Calculated properties

r2SCAN gives NaTa2N3 (P-3m1) a volume per atom of 11.5 Å3/atom. PBE predicts that TmPtAl (Pnma) has a volume per atom of 19.3 Å3/atom. r2SCAN+rVV10 gives PdGeO3 (Pmma) a volume per atom of 12.4 Å3/atom. PET-MAD-S 1.6 (machine-learned potential) gives Tl2InGaSe4 (I-42m) a volume per atom of 27.8 Å3/atom. r2SCAN predicts that ordered Mo0.5W0.5Al3 (P4/mmm) has a volume per atom of 14.9 Å3/atom. optB88-vdW gives W2MoS3Se3 (Cm) (+1.6% biaxial strain in the (001) plane) a volume per atom of 20.3 Å3/atom. r2SCAN predicts that Ni3PS4 (I-42m) (no spin) has a volume per atom of 15.8 Å3/atom. r2SCAN predicts that CsNbB2O6 (Cm) has a volume per atom of 14.9 Å3/atom. Experiment gives CsNbB2O6 (Pmn21) a volume of 14.58 Å³/atom (diffraction). PET-OMAD-S (machine-learned potential) gives sodium zinc antimonide (NaZnSb) (P4/nmm) (-2% biaxial strain in the (001) plane) a volume per atom of 23.2 Å3/atom. Experimentally, unstrained NaZnSb (P4/nmm) has a volume of 24.61 Å³/atom (diffraction). r2SCAN predicts that CaCN2 (R-3m) (at 4 GPa) has a volume per atom of 13.8 Å3/atom. When CaCN2 (R-3m) at ambient pressure is measured, the volume is 14.54 Å³/atom (diffraction). r2SCAN gives CsTl2Cl3 (P-3m1) a volume per atom of 31.4 Å3/atom. PBEsol gives rhombohedral perovskite potassium metaniobate (at 6 GPa) a volume per atom of 12.4 Å3/atom. Measurements on KNbO3 (P4mm) at ambient pressure find a volume of 12.98 Å³/atom (diffraction). MEAM (force field) gives Al (Fm-3m) (+1% uniaxial strain along [110]) a volume per atom of 16.6 Å3/atom. Experiment gives unstrained Al (Fm-3m) a volume of 16.60 Å³/atom (diffraction). MACE-MPA-0 (machine-learned potential) predicts that indium metal (In) (I4/mmm) (-2.4% uniaxial strain along [100]) has a volume per atom of 27.1 Å3/atom. As measured, unstrained In (I4/mmm) has a volume of 26.14 Å³/atom (diffraction). r2SCAN+rVV10 predicts that NiAl2S4 (P-3m1) has a volume per atom of 19.3 Å3/atom. optB86b-vdW gives Li2IrF (P6_3/mmc) a volume per atom of 10.6 Å3/atom. PBEsol predicts that zinc-blende AlAs (F-43m) (-2% uniaxial strain along [111]) has a volume per atom of 22.7 Å3/atom. In the lab, unstrained AlAs (F-43m) shows a volume of 22.67 Å³/atom (diffraction). r2SCAN+U gives Zn2FeTaO6 (R3) a volume per atom of 10.7 Å3/atom. r2SCAN+rVV10 gives cobalt(I) chloride (CoCl) (Fm-3m) a volume per atom of 15.3 Å3/atom. PBEsol predicts that stishovite (silicon(IV) oxide) (P4_2/mnm) (-1% uniaxial strain along [100]) has a volume per atom of 7.8 Å3/atom. When unstrained SiO2 (P42/mnm) is measured, the volume is 7.79 Å³/atom (diffraction). r2SCAN+rVV10 gives RbAsSe2 (P2_1/c) a volume per atom of 34.0 Å3/atom. In experiments on RbAsSe2 (C2/c), the volume is 32.94 Å³/atom (diffraction). r2SCAN gives Li3TcO4 (I-42m) a volume per atom of 11.1 Å3/atom. MACE-MPA-0 (machine-learned potential) predicts that antiperovskite potassium auride oxide has a volume per atom of 29.3 Å3/atom. Experimentally, K3AuO (Pm-3m) has a volume of 28.78 Å³/atom (diffraction). non-SCC DFTB (tight binding) predicts that β-trisilicon tetranitride (started as P63) has a volume per atom of 10.5 Å3/atom. In experiments on it, the volume is 10.39 Å³/atom (150 K, diffraction).